According to HSE, monoclinic ordered GaSb0.75As0.25 (C2) has a calculated energy gap of 0.91 eV. In the lab, GaSb0.75As0.25 (alloy, F-43m) shows a band gap of 0.68 eV (polycrystal, 300 K, optical).
According to r2SCAN+rVV10, monoclinic Tl2PuO2Cl4 (C2/m) has a magnetic polarization J of 0.11 T.
According to r2SCAN+rVV10 with HSE06 band edges, the F_Te defect in cubic ordered Cd0.25Zn0.75Te (P-43m) has a zero-phonon line (ZPL) for electron capture at q = 0 of 1.24 eV, a relaxation energy for electron capture in charge state 0 of 0.64 eV, a mean phonon energy E_ph for capture of an electron by the 0 charge state of 17 meV, a S (Huang–Rhys, lower bound) for e⁻ capture at q = 0 of 38.2, a classical activation energy for non-radiative electron capture by a centre of charge 0 of 0.14 eV and a photoluminescence peak energy for radiative recombination of a conduction-band electron with the defect in charge state 0 of 0.60 eV.
According to r2SCAN+rVV10 with dielectric-dependent hybrid r2SCAN band edges, InAs(110)/ZnTe(110) has a valence band offset of InAs with respect to ZnTe of 0.25 eV.
According to BLYP, SrNiGaGe2 (I4mm) has an electronic density of states near the Fermi level (within about 0.2 eV) of 0.366 states/eV per atom.
At the r²SCAN level, tetragonal CrMn6SnN2 (P4/mmm) shows a tin 5p occupation number per atom of 3.4, an occupied Sn 5p band centre relative to E_F of -3.70 eV, a nitrogen 2p occupation number per atom of 4.4 and an occupied N 2p band centre relative to E_F of -6.03 eV.
At the rev-vdW-DF2 level, Ag2CdSiSTe3 (Cm) shows a minimum optical phonon frequency ω_min at the Γ point (imaginary modes negative) of 20.59 cm⁻¹.
According to r2SCAN+rVV10, monoclinic (H3O)2SnCl6·8H2O (P21/c) has a V/N of 11.0 Å^3/atom. In the lab, it shows a volume of 11.61 Å³/atom (diffraction).
According to HSE, Ge3Sb4O12 (I-43d) has a calculated E_g^dir of 4.83 eV, a calculated band gap with SOC of 4.77 eV and a calculated smallest direct gap including spin–orbit coupling (SOC) of 4.79 eV.
At the r²SCAN level, tetragonal PtZn4 (I4/m) shows an electronic density of states at the Fermi level N(E_F) of 0.21 per eV per atom.
According to r2SCAN+U+rVV10, NaMn2InBr6 (C2/c) has a magnetic moment of 0.00 Bohr magnetons per atom.
At the revPBE+D3 level, MnGeP2 chalcopyrite (remark: D3 may have made this false) shows a spin magnetic moment μ_S on the manganese atom of 3.23 μ_B.